DFT results

According to DFT-r2SCAN, Y3Sc2Ga3O12 [Ia-3d] has a CV at 50 K of 42 J/(mol K), a CV at 100 K of 144 J/(mol K), a CV at 200 K of 300 J/(mol K), a CV at 298 K of 380 J/(mol K), a CV at 600 K of 462 J/(mol K) and a CV at 1000 K of 486 J/(mol K). When Y3Sc2Ga3O12 (garnet, Ia-3d) is measured, the heat capacity is 404 J/(mol K) (single crystal, Nd,Cr-doped laser crystal).

At the PET-OMAD-S (machine-learned potential) level, indium phosphide (InP) [#136] shows a minimum optical phonon frequency ω_min at the Γ point (imaginary modes negative) of 22.22 1/cm, an orientation-averaged linear thermal expansion coefficient αL(300 K) of 3.653 ×10⁻⁶ K⁻¹, a mode-averaged Grüneisen parameter at T = 300 K of 0.459, a Cp (300 K) of 45.50 J/(mol K) and a S at 298.15 K of 66.42 J/(mol K). When InP (F-43m) is measured, the linear thermal expansion coefficient is 4.6 10⁻⁶/K (300 K), the Grüneisen parameter is 0.6 (high-temperature value, thermal expansion) and the standard entropy is 59.8 J/(mol K) (298.15 K, evaluated compilation). When InP (zincblende, F-43m) is measured, the heat capacity is 45.2 J/(mol K) (298 K).

According to r2SCAN+rVV10, rubidium silver telluride (RbAgTe) [#194] has a phonon contribution to the entropy (T = 50 K) of 33.6 J/(mol K), a phonon contribution to the entropy (T = 100 K) of 73.8 J/(mol K), a phonon contribution to the entropy (T = 200 K) of 121.8 J/(mol K), a phonon contribution to the entropy (T = 298 K) of 150.9 J/(mol K), a phonon contribution to the entropy (T = 600 K) of 202.8 J/(mol K) and a phonon contribution to the entropy (T = 1000 K) of 240.9 J/(mol K).

According to PBEsol+DMFT, a film with its surfaces parallel to the (0001) planes of cobalt selenide (Co2Se3) (slab thickness of about 10 Å) has a Sommerfeld parameter γ of 13.015 mJ/(mol K²).